* AuGaHf in P-6m2: HSE06 with spin–orbit coupling undoped Seebeck coefficient with scattering by density of states (300 K) 49 μV/K, undoped Seebeck coefficient with scattering by density of states (600 K) 98 μV/K, undoped Seebeck coefficient with scattering by density of states (900 K) 96 μV/K
* Mg5Pb2S4Se3 in R3m: HSE06 (remark: doubtful: it includes the strain energy of another functional's geometry) formation energy -1.1 eV/atom
* Fe3GaO6 in R3: r2SCAN+U density 5.51 g/cm³, energy above competing phases 23 meV/atom
* C6H10Cl4N4Pt in P-1, pressure: 0.5 GPa: HSE06+D3 calculated smallest direct gap 3.997 eV
* KNa2Sb in Fm-3m: r2SCAN+rVV10 formation energy -0.6 eV/atom
* LaLuO3 in P3m1, +1.6% biaxial strain in the (11-20) plane, other dimensions held: HSE06@PBE calculated band gap 5.8 eV [experiment: LaLuO3 (Pnma): optical gap = 5.6 eV (at an unstated temperature, on a single crystal)]
* CdIn4As4Se in R3m: r2SCAN+rVV10 (remark: without LO-TO splitting) highest zone-center phonon 227 cm-1
* LaScTeO6 in P-31c, at 600 K: r2SCAN frequency below which heat is carried in 100 nm grains (50%) 70 cm-1, frequency below which heat is carried in 100 nm grains (90%) 312 cm-1